{"formula": "Fe7Ni2", "sg": "P-3m1", "xc": "DFT-r2SCAN", "average Fe Bader charge [e]": 0.12, "average Ni Bader charge [e]": -0.41}
{"formula": "ZnPd3Sr3", "sg": "#12", "xc": "DFT-r2SCAN", "Sr 4d partial density of states at the Fermi level per eV per Sr atom": 0.35, "Pd 4d partial density of states at the Fermi level per eV per Pd atom": 0.094, "Zn 3d partial density of states at the Fermi level per eV per Zn atom": 0.005}
{"formula": "Y3MnGaS7", "sg": "P63", "xc": "DFT-r2SCAN", "effective mass of electrons [mₑ]": 2.10}
{"formula": "Tl3AgPu2Se6", "sg": "C2/m", "xc": "r2SCAN+rVV10", "cell volume per atom [A^3/atom]": 28}
{"formula": "BiTlP2Se6", "sg": "#14", "xc": "r2SCAN shifted to the HSE06 gap + spin-orbit coupling", "refractive index extrapolated to infinite wavelength": 3.17, "optical dielectric constant": 10.0, "optical constant n at 589 nm": 3.86, "static electronic birefringence": 0.105, "optical birefringence at 589 nm": 0.278, "lowest photon energy with direct absorption coefficient α_dir ≥ 1 μm⁻¹ [eV]": 1.58}
{"formula": "SnAu4Sr", "sg": "#12", "xc": "DFT-r2SCAN", "NN Au–Au separation [Å]": 2.76, "nearest-neighbour bond length d(Au–Sn) [Å]": 2.76, "nearest-neighbour bond length d(Sr–Au) [Å]": 3.30}
{"formula": "Dy2AlGe2", "sg": "P4/mbm", "xc": "DFT-r2SCAN", "per-atom electron population of the occupied Ge(4p) states": 2.9, "centroid of the occupied Ge 4p PDOS (EF = 0) [eV]": -3.46}
{"formula": "RbNaN2H4", "sg": "#62", "xc": "r2SCAN+rVV10", "abs(CQ) for Na [MHz]": 2.23, "position of the highest-frequency peak in the sodium NQR spectrum [MHz]": 1.12}
{"formula": "CsRbSn2O3", "sg": "R-3m", "case": "-0.8% biaxial strain in the (10-10) plane", "xc": "r2SCAN+D3(BJ)", "strain-induced change in total energy [meV/atom]": 0.613, "⟨σ∥⟩ (tension positive) [GPa]": -0.510}
{"formula": "MgGeSe2", "sg": "#164", "case": "holes", "xc": "r2SCAN + spin-orbit coupling", "remark": "The undoped crystal's own electrons and holes change the coefficient by 10 μV/K or more up to 10¹⁸ per cm³ at 900 K, and the second set's often at heavier doping and lower temperature too. Those values hang on the gap, and on giving electrons and holes the same relaxation time. r2SCAN usually makes a gap too narrow. HSE06 gives these bands a gap of 1.33 eV", "thermopower at 900 K for a doping level of 1e+18 cm⁻³ [μV/K]": 671, "thermopower at 900 K for a doping level of 1e+19 cm⁻³ [μV/K]": 492, "thermopower at 900 K for a doping level of 1e+20 cm⁻³ [μV/K]": 296, "thermopower at 900 K for a doping level of 1e+21 cm⁻³ [μV/K]": 115}
{"formula": "CrAgTeO6", "sg": "#9", "xc": "DFT-r2SCAN", "one-dimensional r.m.s. amplitude of vibration of silver atoms at 0 K [Å]": 0.037, "one-dimensional r.m.s. amplitude of vibration of chromium atoms at 0 K [Å]": 0.038, "one-dimensional r.m.s. amplitude of vibration of tellurium atoms at 0 K [Å]": 0.031, "one-dimensional r.m.s. amplitude of vibration of oxygen atoms at 0 K [Å]": 0.055}
{"formula": "VNa3B6O13", "sg": "#19", "case": "on the r2SCAN structure", "xc": "DD-RSH-CAM", "computed VBM–CBM gap [eV]": 8.1}
{"formula": "(0 0 1)-oriented SnBa2Te2Se2 surface", "sg": "#11", "case": "terminated by Ba over Te", "xc": "r2SCAN+rVV10", "γ_surf [J/m²]": 0.4}
{"formula": "In2V2O7", "sg": "Fd-3m", "case": "start: HSE06", "xc": "spin-polarised G₀W₀@HSE06 (with r2SCAN+U's spin-orbit coupling added)", "G0W0(HSE06) quasiparticle gap including SOC [eV]": 1.87, "conduction band edge spin splitting (HSE06+G0W0 with SOC) [eV]": 0.26, "energy of the lowest unoccupied d state above the CBM (G0W0 on HSE06, with SOC) [eV]": 0.26}
{"formula": "bilayer with PtSeS on top of HfSe2", "xc": "HSE06 with r2SCAN's spin-orbit shift", "computed Eg(HfSe2) [eV]": 1.13, "computed Eg(PtSeS) [eV]": 2.11}
{"formula": "SnAlSc4N", "sg": "#63", "case": "Sn-119 Moessbauer spectrometry", "xc": "DFT-r2SCAN", "δIS (Sn, rel. to CaSnO3 or SnO2) [mm/s]": 1.77, "ΔEQ(Sn) [mm/s]": 0.33, "EFG Vzz (Sn) [×10²¹ V/m²]": -3.94, "electric field gradient asymmetry η at the tin nucleus": 0.08}
{"formula": "Pt2Te", "sg": "#194", "xc": "DFT-r2SCAN", "cell volume per atom [A^3/atom]": 20}
{"formula": "HgIn2Se4", "sg": "I-4", "case": "on the r2SCAN+rVV10 structure", "experimental value": "band gap = 1.45 eV", "xc": "PBE0", "computed lowest direct bandgap [eV]": 2.04}
{"formula": "Zr2NbPt", "sg": "P4/mmm", "xc": "DFT-r2SCAN", "abs(CQ) for Nb [MHz]": 45.9, "position of the highest-frequency peak in the niobium NQR spectrum [MHz]": 7.66}
{"formula": "Ta4BaO11", "sg": "#182", "xc": "DFT-r2SCAN", "remark": "elastically unstable", "single-crystal elastic constant C11 [GPa]": 177, "single-crystal elastic constant C12 [GPa]": 226, "single-crystal elastic constant C13 [GPa]": 123, "single-crystal elastic constant C33 [GPa]": 415, "single-crystal elastic constant C44 [GPa]": 99.5}
{"formula": "TiAlN2(001) (P4/mmm) [rock salt (100)] deposited on Fe3O4(100) (Fd-3m)", "xc": "r2SCAN+rVV10", "separation work [J/m²]": 3.94, "d_min (film–substrate) [Å]": 1.88, "CPD [eV]": -3.18}
{"formula": "lithium hydrogen sulfate", "sg": "#14", "xc": "r2SCAN+rVV10", "effective mass of electrons [mₑ]": 0.61}
{"formula": "MnYb2S4", "sg": "#227", "xc": "DFT-r2SCAN", "unscreened plasma frequency [eV]": 0.94, "root-mean-square Fermi velocity [×10⁵ m/s]": 0.98}
{"formula": "TiTa3C2", "sg": "#6", "xc": "DFT (LDA)", "DOS within ~0.2 eV of EF [states/eV per atom]": 0.685}